First-principles data

| Formula | Space group | System | Method | Remark | Result | experiment |
|---|---|---|---|---|---|---|
| Ca2Rh | Fm-3m, No. 225 | - | r2SCAN | - | elastic shear modulus 15.3 GPa; Young's modulus 41.0 GPa; Poisson's ratio σ 0.34; crystallographic density D_x 3.74 g/cm³; bulk modulus (K) 42.9 GPa; A_U 4.6 | - |
| Ta5Ga2Sn | I4/mcm, No. 140 | - | r2SCAN | - | NN Ga–Ga separation 2.56 Å; shortest Ta–Ga bond length 2.64 Å; shortest Ta–Sn bond length 2.82 Å | - |
| CdHgZnTe3 | P3m1, No. 156 | - | HSE06 | - | calculated E_g 1.0 eV | - |
| Sc2GaVO6 | R3, No. 146 | - | r2SCAN+U | - | effective mass of conduction electrons within the a–b plane 33 mₑ; electron effective mass along c 12 mₑ | - |
| Sc3RhSi3 | Pnma, No. 62 | - | r2SCAN | - | bulk modulus (K) 126 GPa | - |
| chalcopyrite cadmium tin phosphide | - | Cd vacancy diffusion, ion charge: 2, path: the easiest | HSE06 on a learned potential's paths | - | diffusion barrier 1.13 eV | - |
| AgIn2PSe2 | I-4m2 | +0.5% biaxial strain in the (001) plane | HSE06 | - | frequency of the lowest Γ-point optical mode (negative values denote imaginary frequencies) 36.09 cm^-1 | - |
| Cu2HgF8 | P4/mcc, No. 124 | - | r2SCAN | - | average volume per atom 14 Å³ per atom | - |
| FeWN2 | P63/mmc, No. 194 | - | HSE06 | - | electron effective mass along the lightest direction 0.57 mₑ; largest principal electron effective mass 0.65 mₑ; m_h* in the lightest direction 0.34 mₑ | - |
| Na2AgSrF8 | P-1 | - | r2SCAN shifted to the HSE06 gap | - | long-wavelength refractive index 1.87; ε_∞ 3.51; optical constant n at 589 nm 2.40; optical birefringence (λ → ∞) 0.309; optical anisotropy Δn (589 nm) 0.928; E_onset (direct absorption, α = 1/μm) 2.06 eV | - |
| ReO3-type ScF3(110) grown on cubic CdTe(110) | - | - | r2SCAN+rVV10 with HSE06 band edges | - | band offset VBM(ScF3) − VBM(CdTe) -5.90 eV; band offset CBM(ScF3) − CBM(CdTe) 1.60 eV | - |
| amorphous La48Hf44Zr8 oxide | - | - | r2SCAN+rVV10 | a learned potential made the glass; this method failed its lab check; its conductivities tend to be low | diffuson thermal conductivity (Allen-Feldman) at 300 K 0.765 W/(m K); α(300 K) 0.334 mm²/s | - |
| lithium hydrogen selenide | Amm2, No. 38 | - | PBE0 | - | calculated E_g 3.4 eV | - |
| RbTlPuF6 | P-31c, No. 163 | - | r2SCAN+U | - | E above hull 81 meV/atom; crystallographic density D_x 5.74 g/cm³ | - |
| monoclinic cesium tetraiodocadmate | P21/m, No. 11 | - | r2SCAN+rVV10 | - | energy offset between the first and second valence bands 0.02 eV | - |
| CaLaPdCu | Amm2, No. 38 | - | PBEsol | - | frequency of the lowest Γ-point optical mode (negative values denote imaginary frequencies) 92.26 cm^-1; λ 0.374; mean free path of electrons at 300 K 5.558 nm | - |
| glassy 58.4Al2O3·18.6Ta2O5·23HfO2 | - | - | r2SCAN+rVV10 | a learned potential made the glass; this method failed its lab check; its conductivities tend to be low | diffuson thermal conductivity (Allen-Feldman) at 300 K 0.973 W/(m K); α(300 K) 0.392 mm²/s | - |
| Li2ZnGeS4 | Pmn21, No. 31 | - | PBEsol | - | average volume per atom 20 Å³ per atom | Li2ZnGeS4 (Pc): volume 19.84 Å³/atom (296 K, diffraction) |
| ordered CdSe0.25S0.75 | Pmn21, No. 31 | Li substituting for Cd, site 2a at 0 0.16 0 | r2SCAN+rVV10 with HSE06 band edges | further charges may be stable | ε(-/0) − E_v 0.32 eV; E_c − ε(-/0) 1.72 eV | - |
| TaPd7 | I4/mmm, No. 139 | - | r2SCAN | - | ħω_p 3.83 eV; RMS Fermi velocity 5.06 ×10⁵ m/s; figure of merit ρ_0λ 18.2 ×10⁻¹⁶ Ω m²; ω_p,min 3.67 eV; largest intraband plasma frequency 3.91 eV; product of bulk resistivity and mean free path (ρ_0λ) along the optimal axis 17.7 ×10⁻¹⁶ Ω m² | - |
| Dy4NiTl | F-43m, No. 216 | - | PBEsol+DMFT at 600 K with a fixed double counting, paramagnetic | 4f levels left out; 4f moments left out | DMFT spectral gap in the paramagnetic state 0.0 eV; DMFT quasiparticle mass enhancement m*/m_b 1.02; linear specific-heat coefficient γ (DMFT, per f.u.) 15.5 mJ/(mol K²); largest unscreened (instantaneous) local moment along one axis within DMFT 1.02 μB; largest long-time local moment (z component, paramagnetic DMFT) 0.04 μB | - |
| ordered Hf0.875Zr0.125O2 | P1, No. 1 | - | r2SCAN | - | Fröhlich binding energy for holes 256 meV; binding energy E_b of the Frohlich electron polaron 279 meV | - |
| lawsonite (CaAl2Si2O7(OH)2·H2O) | Cmcm, No. 63 | - | r2SCAN | - | avg. Bader charge (Ca) 1.67 e; avg. Bader charge (Al) 2.60 e; avg. Bader charge (H) 0.63 e; avg. Bader charge (Si) 3.32 e; avg. Bader charge (O) -1.60 e | - |
| CaLaPt2Zn2 | P-3m1, No. 164 | - | HSE06 | - | average volume per atom 22 Å³ per atom | - |
| Sc2Ti2O5Se2 | I4/mmm | - | HSE06 | - | ε_∞ 6.50; index of refraction (n) 2.55; optical anisotropy Δn 0.153; below-gap reflectance 0.191; electronic part of the polarisability (α_el) 26.3 Å³ per formula unit | - |
| trigonal GaAsO4(0001) grown on cubic Si(111) | - | - | r2SCAN+rVV10 with HSE06 band edges | - | band offset VBM(GaAsO4) − VBM(Si) -3.60 eV; band offset CBM(GaAsO4) − CBM(Si) 0.594 eV | - |
| ScIn5N6 | P3m1, No. 156 | - | HSE06 | - | CBM effective mass 0.14 mₑ | - |
| ordered YAgSe1.5S0.5 | Cm, No. 8 | - | r2SCAN | - | elastic stiffness constant C11 117 GPa; elastic stiffness constant C12 29.8 GPa; elastic stiffness constant C13 43.2 GPa; elastic stiffness constant C22 115 GPa; elastic stiffness constant C23 47.2 GPa; elastic stiffness constant C33 86.6 GPa | - |
| GdI2 | P63/mmc | - | r2SCAN+rVV10 | - | CBM effective mass 43.00 mₑ | - |
| ordered Ge0.6Si0.4 | R-3m, No. 166 | +4.5% biaxial strain in the (0001) plane, other dimensions held | Tersoff (force field) | - | frequency of the lowest Γ-point optical mode (negative values denote imaginary frequencies) 65.02 cm^-1 | - |
| ordered Ba0.5Ca0.5AuAg | P-3m1, No. 164 | at 4 GPa | MS-B86bl | - | average volume per atom 24 Å³ per atom | - |
| LiCuO | I4/mmm, No. 139 | N substituting for O | r2SCAN with HSE06 band edges | - | ZPL for capture of a valence-band hole (initial charge state -1) 1.18 eV; reorganization energy for hole capture by the q = -1 defect 0.23 eV; mean phonon energy E_ph for capture of a hole by the -1 charge state 66 meV; lower limit on the Huang–Rhys factor for hole capture by a center of charge -1 3.4; classical energy barrier for hole capture by multiphonon emission at charge -1 1.00 eV; E_em (radiative h⁺ capture, initial charge -1) 0.95 eV | - |